Calculated properties

With r2SCAN0, we obtain for orthorhombic Fe7C3 [No. 62] (remark: it relaxed far from the starting structure) a local spin moment on Fe of 3.34 μB. Calculations on RhSF [No. 156] with r2SCAN+rVV10 yield an E above hull of 0.0 meV/atom, an atomization energy per atom of 4.48 eV per atom and a ρ of 5.71 g/cm3. Calculations on Zn2V3O8 [No. 186] with r2SCAN+U yield a mean atomic spin moment of vanadium including its induced spin density of 1 μB. Calculations on a rock-salt NiO(100)/tetragonal Cu2HgSiTe4(001) stack with r2SCAN+rVV10 yield an ideal work of separation (W_sep) of 0.796 J/m², a shortest nearest-neighbor distance across the interface of 1.99 Å and an interface dipole of -0.300 eV. With DFT-r2SCAN, we obtain for Sr2Ca3Zn4 [No. 14] (remark: metallic, and in good metals electrons carry most of the heat) a B/G ratio of 2.90, a longitudinal wave speed cL of 3.41 km s⁻¹, a transverse speed of sound of 1.66 km s⁻¹, a mean acoustic wave velocity of 1.86 km s⁻¹, a Debye temperature of 178 K and an amorphous limit of the lattice thermal conductivity of 0.39 W/(m K). With r2SCAN+rVV10, we obtain for a tetragonal SnF4(001)/cubic ZnSe(100) stack an ideal work of separation (W_sep) of 0.409 J/m², a shortest nearest-neighbor distance across the interface of 2.29 Å and an interface dipole of 1.21 eV. Calculations on Nb6AuAl [Pm-3] with DFT-r2SCAN (remark: metallic, and in good metals electrons carry most of the heat) yield a B/G ratio of 2.81, a longitudinal wave speed cL of 5.33 km s⁻¹, a transverse speed of sound of 2.62 km s⁻¹, a mean acoustic wave velocity of 2.94 km s⁻¹, a Debye temperature of 336 K and an amorphous limit of the lattice thermal conductivity of 0.87 W/(m K). With DFT-r2SCAN, we obtain for La2Pt3GaGe4 [No. 115] an asymmetry parameter of the electric field gradient at La of 1, a La quadrupolar coupling magnitude of 20.7 MHz, a highest ν_NQR(La) of 3.96 MHz, a Vzz(Ga) of -7.65 ×10²¹ V/m² and an asymmetry parameter of the electric field gradient at Ga of 0.00. Calculations on Sr2PtSn [No. 11] with DFT-r2SCAN yield a Re(ε) at 633 nm of 0.53 and an ε2 at 633 nm of 10. With r2SCAN+rVV10, we obtain for C2H10Cl2N2 [No. 14] an effective mass of electrons of 0.77 mₑ. Calculations on Sc5ZrAl3 [No. 193] with DFT-r2SCAN yield a density of states at the Fermi energy of 0.83 per eV per atom. With DFT-r2SCAN, we obtain for α-YAl3 a formation energy from the elements of -0.47 eV per atom. In the lab, YAl3 (P63/mmc) shows a formation enthalpy of -186 kJ/mol, or -0.481 eV per atom (at 298 K, by high-temperature Calvet calorimetry). With DFT-r2SCAN, we obtain for Y3Cu3Ga [No. 12] a nearest-neighbour Cu–Ga distance of 2.44 Å, a shortest Cu–Cu distance of 2.50 Å and a nearest-neighbour Y–Cu distance of 2.93 Å. Calculations on C22H38N2O6S2 [No. 2] with DFT-HSE06 yield a calculated VBM–CBM gap of 4.04 eV. With DFT-PBEsol, we obtain for GaS [No. 58] a wavenumber of the lowest-lying optical phonon at the Brillouin zone centre (negative if imaginary) of 62.39 1/cm. Calculations on RbCl3 [No. 166] with MACE-MPA-0+D3(BJ) (machine-learned potential) yield a wavenumber of the lowest-lying optical phonon at the Brillouin zone centre (negative if imaginary) of 58.32 1/cm. Calculations on Cs5RuO4F2 [No. 38] with r2SCAN+rVV10 yield a net spin moment of 0.08 Bohr magnetons per atom. With r2SCAN+rVV10, we obtain for ScTeSe [Cmcm] a formation energy from the elements of -1.43 eV per atom. With DFT-r2SCAN, we obtain for VPd6Ag3 [No. 11] an average atomic basin volume of vanadium from Bader analysis of 9.8 Å3, an average atomic basin volume of palladium from Bader analysis of 16.3 Å3 and an average atomic basin volume of silver from Bader analysis of 15.7 Å3. Calculations on Zr2AgZn [P4/mmm] with DFT-r2SCAN yield an unscreened plasma frequency of 4.78 eV, a root mean square (RMS) electron velocity on the Fermi surface of 4.63 ×10⁵ m/s, a product of electrical resistivity ρ and carrier mean free path λ of 10.9 ×10⁻¹⁶ Ω m², a lowest plasma frequency ωp of 4.06 eV, a maximum plasma energy ħω_p of 5.10 eV and a ρ0λ along the best axis of 9.36 ×10⁻¹⁶ Ω m². Calculations on KSiON [No. 46] with DFT-r2SCAN yield a bulk elastic modulus of 102 GPa. With DFT-r2SCAN, we obtain for CsCrPuO6 [No. 74] a net spin moment of 0.33 Bohr magnetons per atom. With DFT-r2SCAN, we obtain for MgRuAs [No. 189] a stiffness coefficient c11 of 250 GPa, a stiffness coefficient c12 of 96.7 GPa, a stiffness coefficient c13 of 110 GPa, a stiffness coefficient c33 of 172 GPa and a stiffness coefficient c44 of 59.9 GPa. Calculations on MgZn [No. 221] with DFT-r2SCAN yield a density of states at the Fermi energy of 0.29 per eV per atom. With DFT-r2SCAN, we obtain for Ti6AgBi2 [P-62m] a largest sphere-integrated spin magnetisation of 0.49 μB. Calculations on Hf3Cu4Ge2 [No. 189] with DFT-r2SCAN yield a stiffness coefficient c11 of 242 GPa, a stiffness coefficient c12 of 96.0 GPa, a stiffness coefficient c13 of 119 GPa, a stiffness coefficient c33 of 238 GPa and a stiffness coefficient c44 of 111 GPa. Calculations on Ba4O3 [No. 215] with r2SCAN+rVV10 and r2SCAN yield a ⟨ħω_LO⟩ of 35 meV. With DFT-r2SCAN, we obtain for MgInRhO4 [No. 91] a formation energy from the elements of -1.82 eV per atom. Calculations on SrMg5Zn3 [No. 63] with DFT-r2SCAN yield a hyperbolic bandwidth of 0.00 eV and a mean interband ε″ (800–2500 nm) of 52. With DFT-r2SCAN, we obtain for Ag2O3 [No. 43] a frequency of the most intense Raman mode of 352 1/cm, a strongest Raman peak area as % of total spectral area of 34, a Raman efficiency dS/dΩ of the most intense line of 14000 ×10⁻⁹ per cm per sr, a total Raman scattering efficiency of 41000 ×10⁻⁹ per cm per sr and an average electronic contribution to the dielectric constant of 11.37. With DFT-r2SCAN, we obtain for Ba3CrN3 [P63/m] a bulk elastic modulus of 34 GPa. Calculations on Mo2BC [No. 63] with B3LYP yield an elastic constant C33 of 586 GPa, an elastic constant C44 of 163 GPa and an elastic constant C66 of 176 GPa.